Simulation summary

MnFeN2 (I-42d); r²SCAN; bulk modulus B 165 GPa
MgSnTe2 (R-3m); PBEsol; bulk modulus B 48 GPa
Hf2OsZn (P4/mmm); r²SCAN; bulk modulus B 171 GPa
MgGaVO4 (P4122); r²SCAN+U; bulk modulus B 193 GPa
Ta3BC2 (Pmmm); r²SCAN; bulk modulus B 318 GPa
argutite (GeO2); RPBE, Reuss's bound, as under hydrostatic pressure; bulk modulus B 170 GPa [experiment: bulk modulus = 265 GPa (rutile, single crystal, isothermal, K' assumed 4, diamond anvil cell XRD)]
BaAuAlGe2 (I4mm); r²SCAN; bulk modulus B 70 GPa
Ti3Fe2Pd (P4/mmm); PBEsol; bulk modulus B 193 GPa
K2YO6I (Fm-3m); MACE-MPA-0 (machine-learned potential); bulk modulus B 110 GPa
BaV2O6·H2O (P212121); r²SCAN+rVV10; bulk modulus B 37 GPa
Ti5CuSb3 (P63/mcm); r²SCAN; bulk modulus B 129 GPa
Ta2GeC (P63/mmc); PET-OMat-S (machine-learned potential); bulk modulus B 207 GPa
ScAuZnIn (F-43m); PBEsol; bulk modulus B 102 GPa
AgCSO3F3 (R-3); r²SCAN+rVV10; bulk modulus B 17 GPa
Zr3RhPd2 (Cmmm); r²SCAN; bulk modulus B 152 GPa
ZrPdCuIn (P42/mmc); MACE-MPA-0 (machine-learned potential); bulk modulus B 124 GPa
TlSn4S8 (C2/m); r²SCAN+rVV10; bulk modulus B 27 GPa
TaNb3Co2Ni2 (I4mm), 1 + 1 superlattice; SevenNet-l3i5 (machine-learned potential); bulk modulus B 253 GPa
Ba8RhAu2 (C2/m); r²SCAN+rVV10; bulk modulus B 12 GPa
Re2C (P63/mmc); revTPSS; bulk modulus B 432 GPa [experiment: bulk modulus = 375 GPa (single crystal, single-crystal XRD under compression)]
MnSnF6 (R-3); r²SCAN+U; bulk modulus B 16 GPa
Sr4MnTi3O12 (Im-3m); r²SCAN+U; bulk modulus B 189 GPa
Tl2HfO3 (Pnma); r²SCAN+rVV10; bulk modulus B 27 GPa
Y2Be2SiO7 (P-421m); r²SCAN; bulk modulus B 173 GPa